Simulation summary

Q: What does r2SCAN+U give for Br5K3V (space group #193)?
A: The volumetric mass density is 3.45 g cm⁻³ and the energy relative to the most stable decomposition products is 62 meV/atom.

Q: What does r²SCAN give for HgS4Ta2 (space group #166)?
A: The volumetric mass density is 7.50 g cm⁻³, the energy relative to the most stable decomposition products is 20 meV/atom, the E_coh per atom is 5.05 eV atom⁻¹ and the D(EF) is 0.65 per eV per atom.

Q: What does r2SCAN+rVV10 give for AcS3Y (space group #62)?
A: The volumetric mass density is 5.51 g cm⁻³, the energy relative to the most stable decomposition products is 15 meV/atom and the E_coh per atom is 5.98 eV atom⁻¹.

Q: What does GGA-PBE give for YF (space group P-3m1)?
A: The volumetric mass density is 4.52 g cm⁻³, the energy relative to the most stable decomposition products is 315 meV/atom, the E_coh per atom is 5.10 eV atom⁻¹ and the D(EF) is 0.45 per eV per atom.

Task: estimate the r2SCAN+rVV10 result for ullmannite-type BiIrTe.
Answer: volumetric mass density 12.56 g cm⁻³, energy relative to the most stable decomposition products -96 meV/atom and E_coh per atom 4.51 eV atom⁻¹
Measurements on BiIrTe (pyrite-type derivative) find a density of 12.79 g/cm³ (298 K, X-ray density).

Task: estimate the r2SCAN+U result for LiMo2O4 (space group P21).
Answer: volumetric mass density 5.39 g cm⁻³ and energy relative to the most stable decomposition products 19 meV/atom

Q: What does GGA-PBEsol give for zinc-blende AsGa?
A: The volumetric mass density is 5.295 g cm⁻³, the average distance from each atom to its closest neighbor is 2.451 angstrom, the cell length a is 5.661 angstrom and the average nearest-neighbor distance at the 4-coordinate As site is 2.451 angstrom.
As measured, AsGa (F-43m) has a density of 5.318 g/cm³ (cubic, 300 K) and a = 5.653 Å (zincblende, 300 K).

Q: What does GGA-PBEsol give for marcasite-type OsP2 (space group #58)?
A: The volumetric mass density is 9.562 g cm⁻³, the average distance from each atom to its closest neighbor is 2.275 angstrom, the cell length a is 5.099 angstrom, the cell length b is 5.895 angstrom, the unit-cell parameter c is 2.913 angstrom and the average nearest-neighbor distance at the 6-coordinate P site is 2.528 angstrom.
Measurements on OsP2 (Pnnm) find a density of 9.531 g/cm³ (300 K) and a = 5.101, b = 5.902, c = 2.918 Å (diffraction, on the paper's own axes).